DFT results

With PBEsol+DMFT at 600 K with U = 5.9 eV and a fixed double counting, paramagnetic, we obtain for FeGe2 [I4/mcm] (u: 5.9, double counting: fixed, bands: pbesol, kelvin: 600) a paramagnetic DMFT band gap of 0.0 eV, an effective mass enhancement from dynamical mean-field theory of 2.47, a linear specific-heat coefficient γ (DMFT, per f.u.) of 30.8 mJ/(mol K²), a largest long-lived local moment of the paramagnet along a single axis from dynamical mean-field theory of 0.90 μB and a largest instantaneous local magnetic moment along one axis from DMFT of 1.88 μB. When FeGe2 (I4/mcm) is measured, the band gap is 0 eV (metallic, no gap). With r²SCAN+rVV10, we obtain for an AuZn (100) [Pm-3m]/Ba4As2O (001) [I4/mmm] junction (remark: this method failed a lab check: work of separation) a W_sep of 1.40 J/m². Calculations on Co2Ni13 [P-1] with DFT (r2SCAN) yield a bulk modulus B_0 of 220 GPa. With hybrid DFT (HSE06), we obtain for the (001) surface of chalcopyrite ZnGeSb2 [I-42d] (ending in half a plane of Sb over ZnGe, from the bulk band edges) a conduction band minimum below the vacuum level of 4.19 eV. Calculations on CuHgBe2InTe5 [C222_1] with hybrid DFT (HSE06) yield a net magnetization of 0.00 Bohr magnetons per atom. With hybrid DFT (HSE06), we obtain for the (010) surface of PbAl2O4 [Ama2] (ending in 2 Al over 3 O, from the bulk band edges) a conduction band minimum below the vacuum level of 2.38 eV. With HSE06 + spin-orbit coupling, we obtain for CaLa2Ta2N6 [I4/mmm] a Seebeck coefficient S (undoped, DOS scattering, 600 K) of -554 uV/K and a Seebeck coefficient S (undoped, DOS scattering, 900 K) of -333 uV/K. Calculations on Ca3Rh5In [P-3m1] with DFT (r2SCAN) yield a modulus of rigidity (G) of 49 GPa and an elastic modulus of 129 GPa. With DFT (r2SCAN), we obtain for Pd5Zn3 [Cmmm] an intraband plasma frequency of 5.36 eV, a Fermi-surface rms average of v_F of 7.43 ×10⁵ m/s, a product of resistivity and mean free path of 13.4 ×10⁻¹⁶ Ω m², a minimum plasma frequency of 4.83 eV, a largest principal value of ω_p of 5.80 eV and a ρλ along the most favorable axis of 11.8 ×10⁻¹⁶ Ω m². Calculations on PbUF7 [P-1] with r²SCAN+rVV10 yield a magnetisation μ_0M of 0.090 T. Calculations on pyrite-type osmium diselenide with optB88-vdW yield a calculated bandgap energy of 0.00 eV. Calculations on AgSb3S6 [P2_1/m] with DFT (r2SCAN) yield a volume per atom of 23.8 Å^3/atom. With DFT (r2SCAN), we obtain for Y3PdAg2In3 [P-62m] an elastic constant C11 of 136 GPa, an elastic constant C12 of 54.4 GPa, an elastic constant C13 of 68.8 GPa, an elastic constant C33 of 102 GPa and an elastic constant C44 of 56.1 GPa. With r²SCAN with HSE06's shift, we obtain for non-crystalline Hf0.88Ti0.12O2 (remark: a learned potential made the glass) a calculated optical gap E_opt from Tauc extrapolation of 4.253 eV and a refractive index at a wavelength of 633 nm of 2.153. Calculations on the vacancy-magnesium pair (VGa–MgGa) in gallium arsenide with hybrid DFT (HSE06) (remark: Mg_Ga–v_Ga(0) can rearrange into a lower defect; the host may rearrange around Mg_Ga–v_Ga(0); Mg_Ga–v_Ga can rearrange into a lower defect) yield a transition level (0/2−) above E_v of 0.53 eV and a transition level (0/2−) below E_c of 0.82 eV. Calculations on InTi8Nb8Sb7O48 [P1] with r²SCANh yield a volume per atom of 12.2 Å^3/atom.